Formula  Space group  System  expt.  Functional  Remark  Result
HfScGe4  Pm, #6  -  -  HSE12s  -  D(E) averaged from about 0.4 eV below to about 0.4 eV above E_F 0.249 states/eV per atom
ZnHg2S3  Cmc21, #36  (100) surface plane  -  HSE06, as a correction to r²SCAN+rVV10  -  HSE06 depth of the valence band maximum below the vacuum level 6.26 eV; E_vac − E_C (HSE06) 4.97 eV
Mo2HfSe2Te4  P3m1, #156  -  -  HISS  doubtful: so small a gap may close between the k-points  calculated E_g 0.08 eV
eta-carbide-type Cu2Ti4O  -  -  volume 13.35 Å³/atom (diffraction)  DFT (r2SCAN)  -  volume 13.2 Å³ per atom
AuCa3Sb  P21/m, #11  -  -  r²SCAN+rVV10  -  ⟨V_Bader⟩(Ca) 16.6 Å3; ⟨V_Bader⟩(Au) 37.4 Å3; ⟨V_Bader⟩(Sb) 58.3 Å3
SiTe2 (silicon ditelluride)  P21/c, #14  -  -  DFT (r2SCAN)  -  volume 36.0 Å³ per atom
orthorhombic perovskite lanthanum gallium oxide  -  La antisite on the Ga site  -  r²SCAN with HSE06 band edges  -  N_unpaired (q = +1) 1; N_unpaired (q = 0) 0.00
Sn6Sb2AsTe3  C2/m, #12  -  -  r²SCAN+rVV10  -  tellurium 5s band centre (filled states only, Fermi level at zero) -11.45 eV; n(Te 5p) per atom summed over filled states 4.2; tellurium 5p band centre (filled states only, Fermi level at zero) -3.04 eV
BaZrSe3  Pm-3m  -  -  r²SCAN+rVV10  -  average Bader charge of Ba 1.56 e; average Bader charge of Zr 2.06 e; average Bader charge of Se -1.21 e
α-zirconium tungstate  -  -  optical gap 4.0 eV (at an unstated temperature)  PBE0  -  calculated E_g (direct) 6.10 eV
Al0.9375Ga0.0625As0.5625P0.4375/GaAs on GaAs(110)  -  -  -  HSE06 with spin–orbit coupling  -  conduction band offset E_c(GaAs) − E_c(Al0.9375Ga0.0625As0.5625P0.4375) 0.0101 eV; valence band offset E_v(Al0.9375Ga0.0625As0.5625P0.4375) − E_v(GaAs) -0.697 eV; calculated energy gap of Al0.9375Ga0.0625As0.5625P0.4375 1.99 eV; calculated energy gap of GaAs 1.30 eV
PtCu4O5  P2/m, #10  -  -  DFT (r2SCAN)  -  modulus of rigidity 33.5 GPa; Young's modulus 94.4 GPa; Poisson's ratio σ 0.41; ρ 7.85 g/cm^3; bulk modulus under hydrostatic loading 166 GPa; universal elastic anisotropy index 7.9
Rh6CaSi3As  P-6m2, #187  -  -  DFT (r2SCAN)  -  absorption cross section per unit volume of a small sphere in water from 400 to 700 nm 14 μm²/μm³; absorption cross section per unit volume of a small sphere in water from 700 to 1350 nm 4.7 μm²/μm³
CdH2SeBr2  Cmc21, #36  -  -  hybrid DFT (HSE06)  -  calculated E_g 3.93 eV
amorphous Ge24As36Te40 (at.%)  -  -  -  r²SCAN+rVV10  a learned potential made the glass; this method failed its lab check; its conductivities tend to be low  Allen-Feldman thermal conductivity at 600 K 0.142 W m⁻¹ K⁻¹
Tl2Cu(SeO4)2·6H2O  P21/c, #14  -  -  r²SCAN shifted to the HSE06 gap  -  direct-transition absorption onset at α = 1 × 10⁴ cm⁻¹ 5.28 eV; calculated absorption edge offset above E_g 1.05 eV; direct-transition absorption onset at α = 10 × 10⁴ cm⁻¹ 7.50 eV; α_direct at λ = 589 nm 0.00 per μm; theoretical maximum power conversion efficiency of a 0.5 μm thick solar cell from direct absorption 0.0 %